compound  space group  lab value  theory  remark  result
Rb₂La₂PaS₆  C2/m  -  HSE06  -  calculated minimum direct band gap 2.04 eV
Tl₂SnGeBr₆  P2₁/c  -  r2SCAN+rVV10  -  calculated minimum direct band gap 1.29 eV; bandgap calculated with spin–orbit coupling (SOC) 1.17 eV
Ag2Cu2O3  I41/amd  Ag2Cu2O3 (I41/amd): optical gap 2.2 eV (direct, RF sputtered film)  HSE06  -  calculated minimum direct band gap 2.30 eV
Cr₄O₂SeS  Pm  -  r2SCAN  -  calculated minimum direct band gap 0.75 eV
wurtzite indium(III) arsenide  -  InAs (wurtzite, P63mc): band gap 0.48 eV (nanostructure, 10 K, polarized photocurrent spectroscopy), band gap 0.44 eV (nanostructure, 300 K, polarized photocurrent spectroscopy)  HSE06  -  calculated minimum direct band gap 0.47 eV; bandgap calculated with spin–orbit coupling (SOC) 0.34 eV; calculated Eg^dir (with SOC) 0.34 eV
TiAuGa  F-43m  -  r2SCAN  -  calculated minimum direct band gap 1.14 eV
Cu₂NiO₃  Pmmn  -  HSE06  -  calculated minimum direct band gap 3.42 eV
C₃₄H₂₆  P1̄  -  HSE06  -  calculated minimum direct band gap 3.12 eV; bandgap calculated with spin–orbit coupling (SOC) 3.00 eV
TmOCl  R-3m  -  HSE06  4f levels left out  calculated minimum direct band gap 6.46 eV
TlLa₃O₆  Cmc2₁  -  HSE06  -  calculated minimum direct band gap 3.28 eV; bandgap calculated with spin–orbit coupling (SOC) 3.13 eV
C2H14N6O6P2Zn  Fdd2  -  r2SCAN+rVV10  -  calculated minimum direct band gap 5.54 eV
BC₂N  Cm  -  HSE06  -  calculated minimum direct band gap 0.94 eV
silicon diselenide  I4̄2d  SiSe2 (phase not stated): band gap 2.4 eV  HSE06  -  calculated minimum direct band gap 3.33 eV; bandgap calculated with spin–orbit coupling (SOC) 3.23 eV
Pr₃BiO₄Br₄  P4mm  -  HSE06  4f levels left out  calculated minimum direct band gap 4.80 eV; bandgap calculated with spin–orbit coupling (SOC) 4.06 eV
PbSb2O6-type strontium metaantimonate  -  -  HSE06  -  calculated minimum direct band gap 5.11 eV
KAg₂VCl₆  R3  -  HSE06  -  calculated minimum direct band gap 2.37 eV